orthorhombic Sr2MgP2 (space group Cmc21), at T = 600 K by r2SCAN+rVV10 -> median free path of the heat carriers 22 nm, median velocity of the phonons responsible for heat conduction 2.7 km s⁻¹, median relaxation time τ of the heat carriers 7.9 ps
rhombohedral PtNi2Ge4 (space group R-3m) by optPBE-vdW -> average DOS within approximately ±0.2 eV of the Fermi level 0.380 states/eV per atom
hexagonal Sc3Pd2CuIn3 (space group P-62m) by r²SCAN -> ⟨q_Bader⟩(Sc) 1.56 e, ⟨q_Bader⟩(Pd) -1.50 e, ⟨q_Bader⟩(Cu) -0.73 e, ⟨q_Bader⟩(In) -0.32 e
orthorhombic Ba2IrO3 (space group Immm) by r²SCAN -> Drude plasma frequency 3.0 eV, rms Fermi velocity √⟨v_F²⟩ 0.48 ×10⁶ m/s, ω_log 22 meV, ħω̄_2 39 meV, λ⟨ω²⟩ 120 meV², phonon energy at which the cumulative electron-phonon coupling λ(ω) reaches half its total 17 meV
monoclinic Ti3Al7 (space group C2/m) by r²SCAN -> 44 component of the elastic stiffness tensor in Voigt notation 103 GPa, 55 component of the elastic stiffness tensor in Voigt notation 80.1 GPa, 66 component of the elastic stiffness tensor in Voigt notation 92.7 GPa, 15 component of the elastic stiffness tensor in Voigt notation 6.5 GPa, 25 component of the elastic stiffness tensor in Voigt notation -2.8 GPa, 35 component of the elastic stiffness tensor in Voigt notation -11.0 GPa
rhombohedral ZnInAsTe (space group R3m) by derived from AMSET without the carriers' screening of phonons (r2SCAN's bands fitted to HSE06's, with spin-orbit coupling), and from the phonons' Boltzmann equation (r2SCAN+rVV10) -> peak p-type ZT at 600 K with the lattice thermal conductivity scaled from 300 K 0.193
monoclinic SrAsH (space group P21/m) by LDA (remark: doubtful: it includes the strain energy of another functional's geometry) -> E_f -0.78 eV per atom
tetragonal RbCoBr4 (space group I41/amd) by r2SCAN+U+rVV10 -> net magnetization 0.00 μB/atom
RbSrRhF6 (space group P312) by r²SCAN -> frequency of the lowest Γ-point optical mode (negative values denote imaginary frequencies) -62.89 cm⁻¹, average electronic part of the relative permittivity 2.315, polarization-averaged long-wavelength refractive index 1.522, Δn (ne − no) -0.024
orthorhombic Sr3Mg4In4 (space group Immm) by r²SCAN -> 44 component of the elastic stiffness tensor in Voigt notation 19.2 GPa, 55 component of the elastic stiffness tensor in Voigt notation 24.0 GPa, 66 component of the elastic stiffness tensor in Voigt notation 34.9 GPa
SrCaBi2 (space group P4/mmm) by r2SCAN+rVV10 -> avg. Bader vol. (Sr) 20.4 Å^3, avg. Bader vol. (Ca) 16.3 Å^3, avg. Bader vol. (Bi) 46.1 Å^3
monoclinic SbGaSe2Te (space group Pm), two-dimensional (2D) nanosheet, 2-layer-thick film by rev-vdW-DF2 (remark: doubtful) -> conduction band minimum below the vacuum level 5.41 eV
Ca3Ta3WN8 (space group R-3m) by r²SCAN -> resistivity–mean free path product along the worst axis 31.4 ×10⁻¹⁶ Ω m²
cubic Pd3Ge (space group Pm-3m), cell parameters taken from Pd3Sn by PET-MAD-S 1.6 (machine-learned potential) (remark: without LO-TO splitting) -> ω_max(Γ) 180 cm⁻¹
MnPdAu4 (space group C2/m) by r²SCAN -> principal EFG component Vzz at the Mn site -1.13 ×10²¹ V/m², absolute value of the nuclear quadrupole coupling constant of manganese 9.05 MHz, highest Mn NQR frequency 2.69 MHz, principal EFG component Vzz at the Pd site 6.19 ×10²¹ V/m², Pd-site field-gradient asymmetry parameter 0.30
Au2Ag3, (100) slab, around 10 angstroms thick, outermost silver swapped out for copper by GGA-PBEsol (remark: doubtful) -> electron work function 4.95 eV
monoclinic HfTiRuPtSb2 (space group Cc), +2.4% [010] uniaxial strain by GGA-PBEsol -> frequency of the lowest Γ-point optical mode (negative values denote imaginary frequencies) 90.55 cm⁻¹
tetragonal AlPdAu6 (space group I4/mmm) by GGA-PBEsol -> bulk modulus 173 GPa
CdBi2 (space group C2/m) by r2SCAN+rVV10 -> resistivity–mean free path product along the worst axis 19.2 ×10⁻¹⁶ Ω m²
hexagonal Sc4GaC2Pb (space group P-6m2) by GGA-PBEsol -> average DOS within approximately ±0.2 eV of the Fermi level 0.362 states/eV per atom, GH 63.86 GPa, E_VRH 156.4 GPa, second-order elastic constant C11 198.7 GPa, second-order elastic constant C12 61.33 GPa, second-order elastic constant C13 37.32 GPa
InGa3P2Sb2 (space group P-4m2), -3% biaxial strain in the (001) plane by GGA-PBEsol -> volume per atom 24.6 Å3/atom
HfZr3O8 (space group I-42m), Zr 3d core level, reference: zirconium, in space group 194 by r²SCAN -> electron binding energy with the valence band edge Ev taken as zero 179.49 eV, core-electron binding energy shift (ΔCEBE) 0.69 eV, ΔBE (initial-state contribution) -1.38 eV, relaxation contribution to the binding energy shift 2.06 eV
tetragonal MgNb2N4 (space group P4122) by r²SCAN -> calculated band gap 0.13 eV
trigonal YCu3(OH)6Cl3 (space group P-3m1) by r2SCAN+U -> volume per atom 11.7 Å3/atom
RbCuBr2F (space group P21/m) by r2SCAN+U+rVV10 -> volume per atom 24.4 Å3/atom
orthorhombic Sr2PdAu3 (space group Pmm2) by r²SCAN -> absorptive part ε2 of the interband dielectric function averaged from 800 to 2500 nm 11
cubic cobalt disilicide (111) contact to monoclinic Gd3BiO3 (001) by r2SCAN+rVV10 with HSE06 band edges (remark: this method failed a lab check: a barrier's change between two metals on one substrate; 4f levels left out) -> Ec − EF at the interface 1.02 eV, EF − Ev at the interface -0.40 eV
orthorhombic MoPt (space group Pmma) by AM05 -> frequency of the lowest Γ-point optical mode (negative values denote imaginary frequencies) 98.80 cm⁻¹
monoclinic PbFe(SeO4)2 (space group C2/m) by r2SCAN+U -> TCW 0.20 K
monoclinic AgCd2GaTe4 (space group Pm) by r²SCAN -> E_f -0.39 eV per atom
monoclinic Rb2MoO2S2 (space group C2/c), at T = 300 K by r2SCAN+rVV10 -> κ_lat 0.92 W/(m·K), lattice thermal conductivity at a grain size of 100 nm 0.80 W/(m·K), thermal diffusivity α (lattice only) 0.63 mm²/s, ρc_v 1.45 MJ/(m³ K)
spinel MnV2O4 by r2SCAN+D4 -> local spin moment on Mn 3.86 Bohr magnetons, local spin moment on V 1.51 Bohr magnetons; vs measured: ordered moment 4.2 μB (for Mn, roughly, at 5 K, by neutron diffraction, on a powder), ordered moment 1.3 μB (for V, roughly, at 5 K, by neutron diffraction, on a powder)